Simulation summary

crystal & symmetry & system & lab value & theory & result \\
\hline
Ba$_5$SeS$_3$Te & No. 8 & - & - & r²SCAN & ρ 4.559 g/cm3; mean nearest-neighbour (NN) spacing 3.201 Å; unit cell dimension a 14.72 Å; unit-cell edge length b 6.634 Å; lattice parameter c 10.42 Å; angle β between the conventional lattice vectors a and c 134.9 deg \\
NaAgUS$_3$ & No. 11 & - & - & r²SCAN & U local moment 1.90 Bohr magnetons \\
C14H9I & Pnma & - & volume = 11.48 Å³/atom (293 K, diffraction) & vdW-DF2 & mean atomic volume 11.8 Å^3/atom \\
BaY$_2$Si$_2$O$_7$F$_2$ & No. 2 & point defect O$_\text{F}$, most favourable growth environment for this defect, position 2i, (x, y, z) = (0.35, 0.48, 0.07) & - & r2SCAN with HSE06 band edges & defect formation energy at mid-gap 0.31 eV \\